{"formula": "TiVIr3Zn", "sg": "P4/nmm", "xc": "DFT (r2SCAN)", "largest atomic magnetic moment [Bohr magnetons]": 0.80, "J_s [T]": 0.00, "abs((N_↑ − N_↓)/(N_↑ + N_↓)) at E_F [%]": 0.0, "energy of the lowest non-ferromagnetic order relative to the ferromagnetic state [meV per magnetic atom]": -4}
{"formula": "SnAuMn", "sg": "No. 216", "xc": "DFT (PBE)", "largest atomic magnetic moment [Bohr magnetons]": 4.01, "J_s [T]": 0.74, "abs((N_↑ − N_↓)/(N_↑ + N_↓)) at E_F [%]": 31, "energy of the lowest non-ferromagnetic order relative to the ferromagnetic state [meV per magnetic atom]": 110, "experiment": "ordered moment 3.8 μB (for Mn), saturation moment per atom 1.267 μB (saturation magnetisation)"}
{"formula": "FeCsGeO4", "sg": "No. 5", "xc": "DFT (r2SCAN)", "largest atomic magnetic moment [Bohr magnetons]": 3.58, "J_s [T]": 0.00, "energy of the lowest non-ferromagnetic order relative to the ferromagnetic state [meV per magnetic atom]": -177}
{"formula": "Ta3Ti2Si3", "sg": "No. 193", "xc": "DFT (r2SCAN)", "largest atomic magnetic moment [Bohr magnetons]": 0.11, "J_s [T]": 0.08, "abs((N_↑ − N_↓)/(N_↑ + N_↓)) at E_F [%]": 13, "energy of the lowest non-ferromagnetic order relative to the ferromagnetic state [meV per magnetic atom]": 6}
{"formula": "Mn2SiON2", "sg": "No. 36", "xc": "r2SCAN+rVV10", "largest atomic magnetic moment [Bohr magnetons]": 3.74, "J_s [T]": 0.00, "energy of the lowest non-ferromagnetic order relative to the ferromagnetic state [meV per magnetic atom]": -304}
{"formula": "CoMo2B2", "sg": "No. 127", "xc": "DFT (r2SCAN)", "largest atomic magnetic moment [Bohr magnetons]": 1.20, "J_s [T]": 0.29, "abs((N_↑ − N_↓)/(N_↑ + N_↓)) at E_F [%]": 12, "energy of the lowest non-ferromagnetic order relative to the ferromagnetic state [meV per magnetic atom]": 1}
{"formula": "Fe6Mn6Tm", "sg": "No. 8", "xc": "DFT (r2SCAN)", "remark": "4f moments left out", "largest atomic magnetic moment [Bohr magnetons]": 3.62, "J_s [T]": 0.83, "abs((N_↑ − N_↓)/(N_↑ + N_↓)) at E_F [%]": 12}
{"formula": "MoNi3Sr3Na9F24", "sg": "No. 1", "xc": "DFT (r2SCAN)", "remark": "the magnetic order is undecided", "largest atomic magnetic moment [Bohr magnetons]": 1.71, "J_s [T]": 0.20, "energy of the lowest non-ferromagnetic order relative to the ferromagnetic state [meV per magnetic atom]": 0.0}